DFT results

r2SCAN meta-GGA run on orthorhombic Zn5Rh6B in Immm finished: computed band gap = 0.00 eV
DFT (PBEsol) run on monoclinic NbLaO4 in P2/c finished: volume = 13.5 Å³/atom; vs expt.: NbLaO4 (C2/c): volume 13.85 Å³/atom (diffraction)
r²SCAN+rVV10 run on Ag3InF7 in C2/c finished: bulk modulus = 64 GPa
DD-RSH-CAM run on monoclinic Bi2TeO6 in P21/c, point defect Te_Bi finished: transition level above valence band (+1/-1) = 4.37 eV, transition level below conduction band (+1/-1) = 1.72 eV
r2SCAN meta-GGA run on TiRhGa5 in P4/mmm finished: wavelength (dip in reflectance) = 450 nm, reflectance (dip in reflectance) = 48 %
r²SCAN+U+rVV10 run on monoclinic WK2Br4F2 in C2/m finished: electron density of states mass = 15 m_e, effective density of conduction states at 300 K = 1.5e+21 per cm³, distance to the next conduction band of its spin = 0.98 eV, hole mass = 5.5 m_e, hole density of states mass = 5.1 m_e, effective density of valence states at 300 K = 2.9e+20 per cm³
r²SCAN+rVV10 with HSE06 band edges run on rhombohedral ordered Sn0.5Ge0.5Te in R3m, point defect Sb_Sn, in the growth that favours it most finished: formation energy with Fermi level at valence band top (charge +1) = 0.52 eV, formation energy with Fermi level at valence band top (charge 0) = 0.14 eV, formation energy with Fermi level at valence band top (charge -1) = 0.15 eV
r2SCAN meta-GGA run on orthorhombic In7Mg5Ba in Imm2 finished: volume = 25.4 Å³/atom